ordered AlSb0.75As0.25 (P-43m, #215), Va_{Al} by r2SCAN+rVV10 with HSE06 band edges → unpaired electrons (charge +1) 0.00, unpaired electrons (charge 0) 1, unpaired electrons (charge -1) 2, unpaired electrons (charge -2) 1, unpaired electrons (charge -3) 0.00
HgCd2Te2Se (Cmc2_1, #36), In_{Cd} by HSE06 → transition level above valence band (+1/0) 1.01 eV, transition level below conduction band (+1/0) 0.00 eV
thallium vanadium selenide (Tl3VSe4) (I-43m, #217), Tl_{Se}, in the growth regime where the defect forms most readily by r2SCAN+rVV10 with HSE06 band edges → formation energy with Fermi level in mid gap 1.49 eV
indium antimonide (InSb) by RPBE → elastic constant C33 49.5 GPa, elastic constant C44 24.4 GPa, elastic constant C66 24.4 GPa; vs observed: C44 = 31.3 GPa
calcium palladium silicide (CaPdSi) (Pnma, #62) by r2SCAN → unscreened plasma energy of free electrons 4.12 eV, least unscreened plasma energy over polarisations 3.50 eV, lowest plasmon 2.25 eV, width of clear window above plasmon 0.00 eV, plasmonic quality −ε1/ε2 at 633 nm 0.54, sunlight absorbed by an opaque piece 41 %
Ag2ZnSiTe4 (I-4, #82) by at 0 K, r2SCAN → largest clamped Pockels coefficient r 6.87 pm/V, largest clamped n³r over the permittivity along the field 17.02 pm/V, clamped n³r in the best direction 192.2 pm/V
silver rhodium selenide (AgRhSe4) (P2/m, #10) by r2SCAN → field gradient Vzz (Ag) 7.34 ×10²¹ V/m², field gradient's asymmetry (Ag) 0.30, field gradient Vzz (Rh) 2.69 ×10²¹ V/m², field gradient's asymmetry (Rh) 0.56
ordered ZnSe0.25S0.75 (R3m, #160), Gd_{Zn}, 3a (0, 0, 0.75) by HSE06 (remark: 4f levels left out) → transition level above valence band (+1/0) 2.69 eV, transition level below conduction band (+1/0) 0.03 eV
zinc-blende ZnSe (F-43m), Mo on Zn's site by DD-RSH-CAM → transition level above valence band (+2/+1) 0.97 eV, transition level below conduction band (+2/+1) 2.09 eV
ordered Mg3In0.5Ga1.5 (P2_1/m, #11) by r2SCAN → electrons per atom (filled shells, In 5s) 1.5, band centre from the Fermi level (filled shells, In 5s) -5.51 eV, electrons per atom (filled shells, In 5p) 3.1, band centre from the Fermi level (filled shells, In 5p) -2.82 eV, electrons per atom (filled shells, Ga 4s) 1.6, band centre from the Fermi level (filled shells, Ga 4s) -6.01 eV
intermetallic TiAu2Zn (P4/mmm, #123) by r2SCAN → states at Fermi level with spin-orbit coupling 0.51 per eV per atom
ordered GaAs0.75P0.25 (P-43m, #215) by HSE06 → computed band gap 1.76 eV; vs observed: GaAs0.75P0.25 (alloy, F-43m): band gap = 1.72 eV (film, photoluminescence)
silver indium gallium selenide (Ag3InGa2Se6) (I-4, #82), p-type transport by r2SCAN + SOC (remark: The undoped crystal's own electrons and holes change the coefficient by 10 μV/K or more up to 10¹⁹ per cm³ at 900 K, and the second set's often at heavier doping and lower temperature too. Those values, of which some even have their sign reversed, hang on the gap, and on giving electrons and holes the same relaxation time. r2SCAN usually makes a gap too narrow. HSE06 gives these bands a gap of 1.21 eV) → Seebeck coefficient at 900 K (doping 1e+18 per cm³) -3 μV/K, Seebeck coefficient at 900 K (doping 1e+19 per cm³) 461 μV/K, Seebeck coefficient at 900 K (doping 1e+20 per cm³) 290 μV/K, Seebeck coefficient at 900 K (doping 1e+21 per cm³) 128 μV/K
Ag10Ge4O13 (P-1) by HSE06 → computed band gap 1.18 eV
Pnma Ca2Ge(100) on Pnma SrCaSn(001) by r2SCAN+rVV10 → work of separation 1.17 J/m², shortest distance across 3.10 Å, interface dipole -0.242 eV
nickel iridium telluride (Ni2IrTe4) (C2/m, #12) by r2SCAN → reflectance (450 nm) 49 %, reflectance (550 nm) 53 %, reflectance (633 nm) 56 %, reflectance (650 nm) 57 %
PdPtAu4 (Amm2) by r2SCAN → volume 16.7 Å³/atom
amorphous hafnium niobium oxide (Hf0.9Nb0.1O2.05) by r2SCAN+rVV10 (remark: a learned potential made the glass; this method failed its lab check; its conductivities tend to be low) → Allen-Feldman thermal conductivity (100 K) 0.422 W/(m K), Allen-Feldman thermal conductivity (150 K) 0.587 W/(m K), Allen-Feldman thermal conductivity (200 K) 0.716 W/(m K), Allen-Feldman thermal conductivity (250 K) 0.810 W/(m K), Allen-Feldman thermal conductivity (400 K) 0.966 W/(m K), Allen-Feldman thermal conductivity (500 K) 1.01 W/(m K)
strontium silver antimonide (Sr3Ag7Sb4) (C2/m, #12) by r2SCAN → mean Bader basin volume (Sr) 19.4 Å³, mean Bader basin volume (Ag) 22.1 Å³, mean Bader basin volume (Sb) 32.1 Å³
Zr2MoGe2Si4 (C2, #5), pressurized to 6 GPa by LDA → density of states within about 0.2 eV of the Fermi level 0.256 states/eV per atom
copper beryllium oxide (Cu2BeO4) (I4_1/amd, #141) by r2SCAN+U → density 5.03 g/cm³, energy above competing phases 194 meV/atom
GeCl2 (C2/c) by r2SCAN+rVV10 (remark: elastically unstable) → elastic constant (C11) 30.4 GPa, elastic constant (C12) 8.6 GPa, elastic constant (C13) 16.9 GPa, elastic constant (C22) 14.7 GPa, elastic constant (C23) 6.8 GPa, elastic constant (C33) 19.6 GPa
Cd(OH)Cl (P6_3mc, #186) by r2SCAN+rVV10 → electron density of states mass 0.32 m_e, effective density of conduction states at 300 K 4.6e+18 per cm³, distance to the next conduction band 1.97 eV, hole mass 2.2 m_e, hole density of states mass 8.5 m_e, effective density of valence states at 300 K 6.3e+20 per cm³
PdAsO4 (C2/c, #15) by r2SCAN → electrons per atom (filled shells, O 2p) 4.9, band centre from the valence band top (filled shells, O 2p) -3.23 eV
strontium copper iridium oxide (Sr3CuIrO6) (C2/c, #15) by r2SCAN → rms displacement at 298 K (Ir, a) 0.057 Å, rms displacement at 298 K (Ir, b) 0.059 Å, rms displacement at 298 K (Ir, c) 0.055 Å, rms displacement at 298 K (O, a) 0.083 Å, rms displacement at 298 K (O, b) 0.091 Å, rms displacement at 298 K (O, c) 0.080 Å
β-AuSe by r2SCAN+rVV10 → mean phonon frequency (Au) 91 cm-1, mean phonon frequency (Se) 172 cm-1
Sn2Te3 (R-3m), sheet, 3 layers by rVV10 (remark: doubtful) → cleavage energy 0.51 J/m2
intermetallic Hf5TiIn6 (Immm, #71) by r2SCAN → formation energy -0.26 eV/atom
intermetallic Pd8AuAl2 (Immm, #71) by r2SCAN → permittivity at 633 nm (ε1) -8.2, permittivity at 633 nm (ε2) 20
radium lanthanum tantalum oxide (Ra2LaTaO6) (C2/m, #12) by r2SCAN → distance to the next valence band 0.01 eV
SiSSe (P2_1/c, #14), under uniaxial strain of +2% in the [001] direction by rev-vdW-DF2 → onset of strong absorption (10 per μm) 3.154 eV, reflectance at 589 nm 21.83 %, refractive index at 589 nm 2.754, extinction coefficient at 589 nm 0.000, refractive index at 193 nm 2.448, extinction coefficient at 193 nm 1.809
magnesium ruthenium phosphide (Mg2Ru12P7) (P-6, #174) by r2SCAN → mean Bader basin volume (Mg) 6.0 Å³, mean Bader basin volume (Ru) 15.6 Å³, mean Bader basin volume (P) 13.1 Å³